Calculated properties

Q: What does HSE06 + SOC give for Ag5(AsO4)F2 in Amm2?
A: The S_a (undoped, 600 K) is -437 μV K⁻¹, the S_a (undoped, 900 K) is -294 μV K⁻¹, the S_b (undoped, 600 K) is -921 μV K⁻¹, the S_b (undoped, 900 K) is -620 μV K⁻¹, the Seebeck tensor component S_cc at 600 K without doping is -706 μV K⁻¹ and the Seebeck tensor component S_cc at 900 K without doping is -485 μV K⁻¹.

Q: What does r²SCAN give for orthorhombic FeCo₅ in Cmmm?
A: The density ρ is 8.86 g/cm^3, the cohesive energy (E_coh) is 4.71 eV per atom and the density of states at the Fermi energy is 0.56 per eV per atom.

Task: estimate the r²SCAN result for hexagonal Pt₂AsTe in P6̄m2.
Answer: distance between nearest platinum atoms 2.68 Å, shortest Pt–As distance 2.70 Å and shortest Pt–Te distance 2.76 Å

Task: estimate the r²SCAN result for Co2TaIn in Fm-3m.
Answer: net magnetization 0.41 T and DOS spin polarization at E_F 99 %

Q: What does r²SCAN give for TbNiAl2 in Cmcm?
A: The Drude plasma energy is 3.9 eV, the root mean square electron velocity on the Fermi surface is 0.51 ×10⁶ m/s, the logarithmic average phonon frequency ω_log is 18 meV, the α²F(ω)/ω-weighted RMS phonon energy is 24 meV, the Eliashberg function moment 2∫ω α²F(ω) dω is 150 meV² and the phonon energy ħω where cumulative λ(ω) reaches λ/2 is 19 meV.

Task: estimate the r²SCAN shifted to the HSE06 gap result for Sr2AcReO6 in P-1.
Answer: theoretical E_onset − E_g 0.24 eV, photon energy at which the direct absorption coefficient reaches 10 μm⁻¹ 1.56 eV, direct contribution to the absorption coefficient at 589 nm 0.36 per μm and ideal solar conversion efficiency of a 0.5 micron thick PV cell without phonon-assisted absorption 22.2 %

Task: estimate the r²SCAN result for La2Pd4GaP3 in P-4m2.
Answer: incompressibility 126 GPa

Task: estimate the r²SCAN result for orthorhombic NiP (nickel monophosphide) in Cmc2₁.
Answer: unscreened intraband plasma energy 2.74 eV, smallest eigenvalue of the unscreened plasma frequency tensor 2.08 eV, lowest plasmon energy 21.53 eV, solar absorptance α_s (opaque) 43 %, T_vis of a 10 nm film 22 % and spectral extent of optical hyperbolicity 0.00 eV

Q: What does HSE give for rhombohedral CaZn₂Ti₂Ta₂O₁₂ in R3̄?
A: The formation energy per atom is -2.79 eV per atom.

Task: estimate the HSE result for a sheet of Mo2SSeTe2.
Answer: theoretical widest gap in the density of states around E_F 1.746 eV and theoretical HOMO-LUMO gap 1.746 eV

Q: What does r²SCAN give for hexagonal La₃NiGa₃Ge₂ in P6̄2m?
A: The number of 4s electrons per gallium atom in filled states is 1.2, the mean energy of the filled gallium 4s states measured from the Fermi level is -6.27 eV, the number of 4p electrons per gallium atom in filled states is 2.0, the mean energy of the filled gallium 4p states measured from the Fermi level is -2.92 eV, the number of 4s electrons per germanium atom in filled states is 1.3 and the mean energy of the filled germanium 4s states measured from the Fermi level is -8.23 eV.

Task: estimate the HSE06 + SOC result for conduction-band electrons in hexagonal ZnTe (zinc telluride) in P6₄22.
Answer: maximum power factor divided by relaxation time at room temperature 6.7 ×10¹⁰ W/(m K² s), maximum power factor divided by relaxation time at 600 K 27 ×10¹⁰ W/(m K² s) and maximum power factor divided by relaxation time at 900 K 54 ×10¹⁰ W/(m K² s)

Task: estimate the r²SCAN+U result for monoclinic BaSrCuO₃ in C2/m.
Answer: magnetic moment 0.00 μ_B/atom

Task: estimate the r²SCAN+rVV10 result for Y4AsTe3 in Cmmm.
Answer: unscreened intraband plasma energy 3.38 eV, smallest eigenvalue of the unscreened plasma frequency tensor 3.00 eV, lowest plasmon energy 16.30 eV, solar absorptance α_s (opaque) 56 %, T_vis of a 10 nm film 67 % and spectral extent of optical hyperbolicity 0.00 eV

Q: What does r²SCAN give for orthorhombic Ti₃Mn₂Si₃ in Cmcm?
A: The average QTAIM charge of Ti is 1.31 e, the average QTAIM charge of Mn is -0.09 e and the average QTAIM charge of Si is -1.25 e.

Task: estimate the r²SCAN+U result for FeVSbO6 in P42nm.
Answer: stiffness coefficient c11 295 GPa, stiffness coefficient c12 186 GPa, stiffness coefficient c13 165 GPa, stiffness coefficient c33 432 GPa, stiffness coefficient c44 122 GPa and stiffness coefficient c66 214 GPa

Task: estimate the r²SCAN + SOC result for conduction-band electrons in trigonal SnB₂O₃F₂ in P31m.
Answer: Seebeck coefficient S at room temperature and doping concentration 1e+18 cm⁻³ -617 μV K⁻¹, Seebeck coefficient S at room temperature and doping concentration 1e+19 cm⁻³ -420 μV K⁻¹, Seebeck coefficient S at room temperature and doping concentration 1e+20 cm⁻³ -228 μV K⁻¹ and Seebeck coefficient S at room temperature and doping concentration 1e+21 cm⁻³ -81 μV K⁻¹

Experimentally, Na3Ca2BiO6 (Fddd) has a volume of 13.41 Å³/atom (294 K, diffraction).
Task: estimate the r²SCAN result for Na3Ca2BiO6 in Fddd.
Answer: atomic volume 13.3 Å3/atom

Q: What does HSE give for Ag2SbPS4 in Cm?
A: The theoretical band gap is 1.94 eV.

Task: estimate the r²SCAN result for tetragonal LaZnIn₃ in I4mm.
Answer: (ρλ)_max (worst transport axis) 62.9 ×10⁻¹⁶ Ω m²

Task: estimate the r²SCAN result for tetragonal CdMg₄O₅ in I4̄m2.
Answer: atomic volume 12.7 Å3/atom

Task: estimate the r²SCAN result for the (101) surface of Hf2ZrAl in P4/mmm (ending in HfAl over HfZr and, on the other side, ending in HfZr over HfAl).
Answer: γ_avg 2.11 J m⁻² and mean tensile surface stress τ (in-plane average) 2.0 N/m

Q: What does r²SCAN give for tetragonal Ga₅As₄Sb in I4̄?
A: The orientationally averaged effective hole mass (harmonic average) is 0.103 m0.

Q: What does r²SCAN and r²SCAN+U give for Mg2Mo3O8 in P63mc?
A: The largest component of the Pockels tensor is 9.92 pm/V, the max. electro-optic FOM (n³r) is 72.8 pm/V and the max. EO figure of merit n³r/ε_r (ε_r parallel to the field) is 10.1 pm/V.

Task: estimate the r²SCAN result for tetragonal Y₂PdAl₈ in P4/mmm.
Answer: interband imaginary permittivity ε″ at 3 eV 20 and interband imaginary permittivity ε″ at 5 eV 8.3

Q: What does r²SCAN + SOC give for cubic Cs₂TaCl₆ in Fm3̄m?
A: The magneto-crystalline anisotropy energy density K_MCA is -2.93 MJ/m³ and the magnetocrystalline energy is -4.9 meV per magnetic atom.

Q: What does r²SCAN give for LaAuGa3 in I4mm?
A: The unscreened intraband plasma energy is 4.25 eV, the smallest eigenvalue of the unscreened plasma frequency tensor is 4.01 eV, the lowest plasmon energy is 13.33 eV, the Q_LSP (−ε′/ε″) at 633 nm is 0.19, the solar absorptance α_s (opaque) is 39 % and the T_vis of a 10 nm film is 20 %.

Task: estimate the r²SCAN+rVV10 result for Co₃O₄ (100)/K₂PtS₂ (011).
Answer: work of interfacial separation 1.40 J m⁻², minimum interfacial distance 2.29 Å and interfacial dipole energy 2.47 eV

Q: What does HSE give for rhombohedral Ti₃Sb₂(PO₄)₆ in R3?
A: The theoretical band gap is 3.86 eV.

Q: What does r²SCAN+rVV10 with HSE06 band edges give for the point defect K_Ba in hexagonal Ba₃Sr₃Sb₂N₂ in P6₃/mmc?
A: The (0/-) acceptor level above the valence band is 0.00 eV and the (0/-) acceptor level below the conduction band is 1.34 eV.

Q: What does HSE06+D3 give for trigonal MgAt₂ in P3̄m1?
A: The density ρ is 6.456 g/cm^3, the average nearest-neighbor distance is 3.014 Å, the a-axis lattice constant is 4.267 Å, the c-axis length is 7.245 Å and the average distance from the Mg site to its 6 nearest neighbors is 3.014 Å.

Q: What does r²SCAN+U+rVV10 give for LiCoRh2F12 in R-3?
A: The atomic volume is 11.6 Å3/atom.